VBaO2H (P4/mmm, #123) by PBEsol+DMFT -> electronic specific heat coefficient 32.810 mJ/(mol K²)
Ni4PtHf (F-43m, #216) by PBEsol+DMFT -> electronic specific heat coefficient 20.232 mJ/(mol K²)
Al8Rh5Ir (P2/m, #10) by PBEsol+DMFT -> electronic specific heat coefficient 17.68 mJ/(mol K²)
Al2Ti (P2/m, #10) by PBEsol+DMFT -> electronic specific heat coefficient 4.881 mJ/(mol K²)
CuBaSO (Pmmm, #47), ε_[001] = -0.75%, uniaxial by PBEsol+DMFT -> electronic specific heat coefficient 4.456 mJ/(mol K²)
Co3Ni8 (C2/m) by PBEsol+DMFT -> electronic specific heat coefficient 208.9 mJ/(mol K²)
Co2Ni2AlSn (Pmc21) by PBEsol+DMFT -> electronic specific heat coefficient 32.016 mJ/(mol K²)
ordered Zr1.5Ti1.5Ir (R32, #155) by PBEsol+DMFT -> electronic specific heat coefficient 12.976 mJ/(mol K²)
Ag3AuTi2 (P4mm, #99), in the Sc2AuAg3 lattice by PBEsol+DMFT -> electronic specific heat coefficient 25.638 mJ/(mol K²)
AlRu7 (Fm-3m, #225) by PBEsol+DMFT -> electronic specific heat coefficient 26.856 mJ/(mol K²)
TiSc2O (P63/mmc, #194), biaxial ε∥ = -1%, (0001) plane by PBEsol+DMFT -> electronic specific heat coefficient 9.576 mJ/(mol K²)
trimanganese silicide (Mn3Si) (P63/mmc, #194) by PBEsol+DMFT (remark: not the ground state) -> electronic specific heat coefficient 49.00 mJ/(mol K²); vs measured: Mn3Si (Fm-3m): Sommerfeld coefficient = 68.8 mJ/(mol K²) (roughly, at low temperatures, from the heat capacity, on a polycrystal)
Ti5Se4 (I4/m) by PBEsol+DMFT -> electronic specific heat coefficient 22.698 mJ/(mol K²)
Mo2WTa(1 1 0) slab (P4/mmm, #123), 4.5 Å thick by PBEsol+DMFT -> electronic specific heat coefficient 11.836 mJ/(mol K²)
Sr4Ni4Sb3AsN2 (P1) by PBEsol+DMFT -> electronic specific heat coefficient 23.84 mJ/(mol K²)
MoWNb (C2/m, #12), pressurized to 16 GPa by PBEsol+DMFT -> electronic specific heat coefficient 3.489 mJ/(mol K²)
TiNbCN (P4/mmm), on the lattice of ZrNbCN by PBEsol+DMFT -> electronic specific heat coefficient 5.040 mJ/(mol K²)
β-dichromium nitride(10-10) slab (Cr2N) (P-31m, #162), 8.2 Å thick by PBEsol+DMFT -> electronic specific heat coefficient 8.841 mJ/(mol K²)
Ru2Ta (P63/mmc, #194) by PBEsol+DMFT -> electronic specific heat coefficient 7.068 mJ/(mol K²)
Al5Pt4Rh (P4/mmm, #123) by PBEsol+DMFT -> electronic specific heat coefficient 9.94 mJ/(mol K²)
Nb4O5 (P42/nmc) by PBEsol+DMFT -> electronic specific heat coefficient 4.743 mJ/(mol K²)
Al2RuZr (Cmcm, #63) by PBEsol+DMFT -> electronic specific heat coefficient 9.256 mJ/(mol K²)
NiSr2P (Amm2, #38) by PBEsol+DMFT -> electronic specific heat coefficient 10.080 mJ/(mol K²)
Sc3FeRu2Si3 (Amm2) by PBEsol+DMFT -> electronic specific heat coefficient 11.826 mJ/(mol K²)
Ti6PdSb (Pm-3) by PBEsol+DMFT -> electronic specific heat coefficient 19.856 mJ/(mol K²)
Li3RhLa4 (Pmm2, #25) by PBEsol+DMFT -> electronic specific heat coefficient 14.240 mJ/(mol K²)
TaTiSe4 (P-1, #2) by PBEsol+DMFT -> electronic specific heat coefficient 6.828 mJ/(mol K²)
Co2PtCuO4 (P2/m, #10), 1/1 superlattice by PBEsol+DMFT -> electronic specific heat coefficient 10.480 mJ/(mol K²)
Ir7Fe (Fm-3m, #225) by PBEsol+DMFT (remark: not the ground state) -> electronic specific heat coefficient 30.504 mJ/(mol K²)
FeYSi2 (C2/m, #12) by PBEsol+DMFT -> electronic specific heat coefficient 10.600 mJ/(mol K²)
VTi2Se6 (C2/m, #12), sheet, number of layers: 2 by PBEsol+DMFT -> electronic specific heat coefficient 27.648 mJ/(mol K²)
PdCuP (P4/nmm, #129) by PBEsol+DMFT -> electronic specific heat coefficient 4.182 mJ/(mol K²)